r2SCAN gives hexagonal RhRu5 (P-6m2, hexagonal) a volume of 14 Å³/atom. rev-vdW-DF2 predicts that rhombohedral Ge2STe (R3m, rhombohedral) ((0001)-plane biaxial strain: +0.75%) has a volume of 24 Å³/atom. PET-OMAD-S (machine-learned potential) predicts that trigonal CaGaGeH (P3m1, trigonal) has a volume of 17 Å³/atom. Experiment gives it a volume of 17.90 Å³/atom (diffraction). r2SCAN predicts that rhombohedral TaC (R-3m, rhombohedral) has a volume of 11 Å³/atom. In experiments on TaC (Fm-3m), the volume is 11.04 Å³/atom (diffraction). PBEsol gives alpha-Ti (P = 12 GPa) a volume of 15 Å³/atom. Experiment gives Ti (P63/mmc) at ambient pressure a volume of 17.66 Å³/atom (diffraction). r2SCAN predicts that W ((001)-plane biaxial strain: -2%) has a volume of 16 Å³/atom. Experiment gives unstrained W (Im-3m) a volume of 15.85 Å³/atom (298 K, diffraction). r2SCAN predicts that Rb2HfF6 (C2/c) has a volume of 16 Å³/atom. Experimentally, Rb2HfF6 (P-3m1) has a volume of 17.43 Å³/atom (diffraction). r²SCAN+rVV10 predicts that hexagonal Pb2InSe2Cl (P63mc, hexagonal) has a volume of 30 Å³/atom. rSCAN predicts that zincblende BeSe ((001)-plane biaxial strain: -1.5%) has a volume of 17 Å³/atom. r²SCAN+rVV10 predicts that orthorhombic KCrBr3 (Pnma, orthorhombic) has a volume of 28 Å³/atom. PBE predicts that tetragonal CaSnAs2 (I-42d, tetragonal) has a volume of 31 Å³/atom. optB88-vdW gives rocksalt ZrN (Fm-3m, cubic) a volume of 12 Å³/atom. When it is measured, the volume is 11.99 Å³/atom (diffraction). r2SCAN gives cubic ThS2 (Fm-3m, cubic) a volume of 25 Å³/atom. Measurements on ThS2 (Pnma) find a volume of 22.25 Å³/atom (diffraction). r²SCAN+U gives Ra2NdFeO5 (P21/c) a volume of 18 Å³/atom. PBE+D3 predicts that MgTe (Fm-3m) has a volume of 26 Å³/atom. When MgTe (P63mc) is measured, the volume is 32.42 Å³/atom (diffraction). r2SCAN predicts that rhombohedral BaPb2Bi2Sb2 (R-3m, rhombohedral) has a volume of 37 Å³/atom. r²SCAN+U predicts that tetragonal KLi2FeF6 (I4mm, tetragonal) has a volume of 13 Å³/atom. MACE-MPA-0 (machine-learned potential) predicts that K3AuO (Pm-3m) (at 4.5 GPa) has a volume of 25 Å³/atom. When K3AuO (Pm-3m) at ambient pressure is measured, the volume is 28.78 Å³/atom (diffraction). LDA gives tetragonal NaPd2In (I4/mmm, tetragonal) a volume of 16 Å³/atom. r²SCANh gives triclinic LiLu5Ti2O12 (P-1, triclinic) a volume of 11 Å³/atom. LAK predicts that tetragonal GaBSb2 (P-4m2, tetragonal) has a volume of 24 Å³/atom. r²SCAN+rVV10 predicts that rhombohedral TiWC (R3m, rhombohedral) has a volume of 13 Å³/atom. r2SCAN gives rhombohedral Nb2In7C (R-3m, rhombohedral) a volume of 22 Å³/atom. PBE gives orthorhombic CsTl2Cl3 (Cmcm, orthorhombic) a volume of 37 Å³/atom. PBEsol gives rhombohedral AlBP2 (R3m, rhombohedral) a volume of 16 Å³/atom. r2SCAN predicts that RhCd (Pm-3m) has a volume of 16 Å³/atom. r2SCAN predicts that orthorhombic Cs3NaPb4 (Cmcm, orthorhombic) has a volume of 45 Å³/atom. In experiments on it, the volume is 43.46 Å³/atom (diffraction). r2SCAN predicts that tetragonal Li2SrMn2N2 (I41/amd, tetragonal) has a volume of 14 Å³/atom. r²SCAN+rVV10 predicts that Hg3V2O8 (P-1) has a volume of 14 Å³/atom. r²SCAN+rVV10 gives monoclinic TlCrSn2Se6 (C2/m, monoclinic) a volume of 29 Å³/atom. HSEsol predicts that orthorhombic Na2AgP (Cmcm, orthorhombic) has a volume of 21 Å³/atom. r²SCAN+U gives monoclinic FeO2 (P21/c, monoclinic) a volume of 11 Å³/atom. Experimentally, FeO2 (P1) has a volume of 14.21 Å³/atom (diffraction).